{"formula": "rhombohedral RbICl2", "sg": "R-3m", "xc": "PET-OMat-S (machine-learned potential)", "remark": "without LO-TO splitting", "highest zone-center phonon frequency [cm⁻¹]": 246}
{"formula": "3R-ScCuO2", "xc": "PBEsol", "remark": "without LO-TO splitting", "highest zone-center phonon frequency [cm⁻¹]": 693}
{"formula": "delafossite CuGaO2", "sg": "R-3m", "xc": "PET-OMAD-S (machine-learned potential)", "remark": "without LO-TO splitting", "highest zone-center phonon frequency [cm⁻¹]": 696, "expt.": "highest zone-centre phonon 729 cm⁻¹ (rhombohedral delafossite, Raman spectroscopy)"}
{"formula": "C15 W2Zr", "xc": "PBEsol", "remark": "without LO-TO splitting", "highest zone-center phonon frequency [cm⁻¹]": 266}
{"formula": "layered hexagonal AlN", "sg": "P63/mmc", "xc": "PBE", "remark": "without LO-TO splitting", "highest zone-center phonon frequency [cm⁻¹]": 679, "expt.": "AlN (F-43m): highest zone-centre phonon 646 cm⁻¹ (film, infrared spectroscopic ellipsometry)"}
{"formula": "alpha-B", "sg": "R-3m", "xc": "PBEsol", "remark": "without LO-TO splitting", "highest zone-center phonon frequency [cm⁻¹]": 1183}
{"formula": "rhombohedral ordered Cd0.5Hg0.5Se", "sg": "R3m", "xc": "PBEsol", "remark": "without LO-TO splitting", "highest zone-center phonon frequency [cm⁻¹]": 181}
{"formula": "M'-TaLuO4", "sg": "P2/c", "xc": "r²SCAN", "remark": "without LO-TO splitting", "highest zone-center phonon frequency [cm⁻¹]": 821}
{"formula": "cubic K2SiF6", "sg": "Fm-3m", "xc": "PBEsol", "remark": "without LO-TO splitting", "highest zone-center phonon frequency [cm⁻¹]": 717, "expt.": "highest zone-centre phonon 722 cm⁻¹ (cubic, powder, infrared and INS)"}
{"formula": "alpha-Sn", "case": "+1.5% biaxial strain in the (001) plane", "xc": "PBE", "remark": "without LO-TO splitting", "highest zone-center phonon frequency [cm⁻¹]": 171, "expt.": "Sn (diamond cubic (alpha-Sn), Fd-3m): highest zone-centre phonon 198 cm⁻¹ (film, 300 K, Raman spectroscopy)"}
{"formula": "SiC", "sg": "P3m1", "case": "-2% uniaxial strain along [1-100]", "xc": "PBEsol", "remark": "without LO-TO splitting", "highest zone-center phonon frequency [cm⁻¹]": 927, "expt.": "unstrained SiC (3-layer polytype, F-43m): highest zone-centre phonon 795 cm⁻¹ (Raman)"}
{"formula": "TiTa2VC4", "sg": "P4/mmm", "xc": "MACE-MPA-0 (machine-learned potential)", "remark": "without LO-TO splitting", "highest zone-center phonon frequency [cm⁻¹]": 599}
{"formula": "cubic NaGe3", "sg": "Pm-3m", "xc": "PET-OMAD-S (machine-learned potential)", "remark": "without LO-TO splitting", "highest zone-center phonon frequency [cm⁻¹]": 235}
{"formula": "BiAgCs2Br6 double perovskite", "case": "at 6 GPa", "xc": "PBEsol", "remark": "without LO-TO splitting", "highest zone-center phonon frequency [cm⁻¹]": 230, "expt.": "BiAgCs2Br6 (Fm-3m) at ambient pressure: highest zone-centre phonon 175 cm⁻¹ (single crystal, Raman spectroscopy at 532 nm)"}
{"formula": "rhombohedral Sb", "case": "+2% biaxial strain in the (0001) plane", "xc": "PBEsol", "remark": "without LO-TO splitting", "highest zone-center phonon frequency [cm⁻¹]": 131, "expt.": "unstrained Sb (rhombohedral beta-phase (grey arsenic type), R-3m): highest zone-centre phonon 149.2 cm⁻¹ (Raman spectroscopy)"}
{"formula": "cubic NiMoWNb", "sg": "F-43m", "xc": "r²SCAN", "remark": "without LO-TO splitting", "highest zone-center phonon frequency [cm⁻¹]": 233}